Al2S3 (Cc)
functional: r2SCAN
volume: 21.9 Å³/atom

MgIr2 (Fd-3m)
functional: MS0
volume: 15.9 Å³/atom
expt.: MgIr2 (P63/mmc): volume 16.17 Å³/atom (diffraction)

Sc6RuSe2 (P-62m), under an applied pressure of 12 GPa
functional: r2SCAN
volume: 17.9 Å³/atom

CuGaxRh1−xO2 (x = 0.233) (R-3m), random-alloy phase
functional: r2SCAN
volume: 11.5 Å³/atom

Sc4Co2CuZn (R-3m)
functional: r2SCAN
volume: 16.7 Å³/atom

SrRuNiO6 (P312)
functional: MACE-MPA-0 (machine-learned potential)
volume: 13.8 Å³/atom

CrHfO5 (R-3m)
functional: r2SCAN+rVV10
volume: 14.7 Å³/atom

ZrO2 (Cmcm)
functional: r2SCAN
volume: 15.3 Å³/atom
expt.: ZrO2 (P21/c): volume 11.88 Å³/atom (diffraction)